Computed values

Ni2In-type MnNiGe, (0001) surface plane, NiGe termination above Mn by r²SCAN -> WF 4.81 eV
Tm2O2S (space group P-3m1), at 300 K by r²SCAN -> lattice component of thermal conductivity (κ_l) 16 W/(m K), κ_L (isotopically pure) 16 W/(m K), κ_L at 100 nm grain size 9.0 W/(m K), lattice contribution to the thermal diffusivity 7.2 mm²/s, isochoric heat capacity Cv 2.24 MJ/(m³ K), anharmonic phonon line width in % of frequency (heat-capacity-weighted average) 1.1
Mn5Fe2Co3 (space group P4/mmm) by GGA-PBEsol -> net spin moment 1.78 Bohr magnetons per atom
HfTi2Ni2Pd2As4 (space group Pm) by r²SCAN -> N_5d(E_F) of Hf in states/(eV·Hf atom) 0.16, N_3d(E_F) of Ti in states/(eV·Ti atom) 0.37, N_3d(E_F) of Ni in states/(eV·Ni atom) 0.16, N_4d(E_F) of Pd in states/(eV·Pd atom) 0.063, N_4s(E_F) of As in states/(eV·As atom) 0.005, N_4p(E_F) of As in states/(eV·As atom) 0.065
PaMnH6 (space group R-3m, no. 166) by r²SCAN -> formation energy per atom -0.26 eV/atom
rock-salt VN (space group Fm-3m) by BEEF-vdW -> bulk modulus K 270 GPa [experiment: VN (Fm-3m): bulk modulus = 268 GPa (single crystal, film, Voigt-Reuss-Hill average of measured single-crystal elastic constants)]
Mg2CdTeSe2 (space group Cmc21, no. 36) by evGW0 from r²SCAN -> E_g^dir (evGW₀) 3.60 eV
SrCu2O2 (space group I41/amd, no. 141), +2% (001) biaxial strain by r²SCAN -> mean atomic volume 15.0 Å³ per atom
RbYSeS (space group P63mc, no. 186) by r²SCAN+rVV10 -> electron effective mass m* 0.58 mₑ
K4Os2OCl10 (space group I4/mmm, no. 139) by r²SCAN+rVV10 -> mean net atomic charge of K from Bader analysis 0.87 e, mean net atomic charge of Os from Bader analysis 1.60 e, mean net atomic charge of O from Bader analysis -0.84 e, mean net atomic charge of Cl from Bader analysis -0.58 e
ScFeGe (space group P-62m, no. 189) by r²SCAN -> net spin moment 0.00 Bohr magnetons per atom
Pt4Cu3Zn (space group I4/mmm, no. 139) by r²SCAN -> unscreened intraband plasma energy 5.75 eV, lowest of the three principal unscreened plasma energies 5.49 eV, −ε_1/ε_2 at 633 nm 0.65, solar absorptivity of the opaque material 32 %, luminous transmittance of a 10 nm thick film 30 %, width of the hyperbolic region 0.00 eV
Na3Fe2(PO4)3 (space group C2/c, no. 15) by r²SCAN+U -> C44 59.2 GPa, C55 46.3 GPa, C66 61.9 GPa, C15 -2.0 GPa, C25 -2.6 GPa, C35 -1.5 GPa
La2VWN4 (space group P4/mmm), 1 + 1 superlattice by GGA-PBEsol -> elastic stiffness constant C33 219.6 GPa, elastic stiffness constant C44 108.7 GPa, ν (Hill average) 0.225, aggregate compressional wave velocity V_P 6.531 km s⁻¹, transverse wave speed c_T in a polycrystalline solid 3.892 km s⁻¹, elastic-constant Debye temperature T_D 537.2 K
LuCoH3 (space group Cmcm) by r²SCAN+SOC -> magnetocrystalline anisotropy energy per unit volume 0.053 MJ/m³, magnetocrystalline energy 0.014 meV per magnetic atom
Gd3V2N6 (space group I4/mmm, no. 139) by r²SCAN (remark: the magnetic order is undecided) -> maximum local moment m_max 6.90 μ_B, volume magnetization μ_0M 0.00 T, magnitude of the spin polarization at the Fermi level 0.00 %, energy gain of the FM state over the most stable alternative spin configuration -5 meV per magnetic atom
NaGeVS3 (space group P21/m) by r²SCAN+rVV10 -> electron effective mass m* 4.10 mₑ
NbIBr2Cl (space group Immm) by TASK -> calculated TASK band gap indirectness (E_dir − E_g) 0.00 eV
Ag3Sc2SnSe6 (space group C2/m, no. 12) by r²SCAN -> luminous transmittance of a 10 nm thick film 48 %, width of the hyperbolic region 0.13 eV, ⟨ε_2^inter⟩ (800–2500 nm) 4.0
CaCdSn2Se4 (space group P2/m), Cd vacancy, in the growth that favours it most by r²SCAN+rVV10 with HSE06 band edges -> ΔH_f (E_F = E_VBM + E_g/2) -0.31 eV
B2 nickel monoaluminide (space group Pm-3m, no. 221), Ag_Ni defect, site fraction 1/16 by r²SCAN -> substitution energy E_sub 1.80 eV
CsBaB3O6 (space group P321, no. 150) by r²SCAN -> energy spacing of the two uppermost valence bands 0.03 eV
Pd2B (space group Pnnm, no. 58) by r²SCAN -> real relative permittivity (n² − k²) at 633 nm 5.4, imaginary part of the dielectric constant at a wavelength of 633 nm 11
Rb2CdPH (space group P21/m, no. 11) by r²SCAN+SOC -> VB spin splitting 0.00 meV, coefficient α of the SOC-induced valence-band spin splitting 0.00 eV Å, spin splitting of the conduction band 0.00 meV, conduction-band spin-splitting coefficient α 0.00 eV Å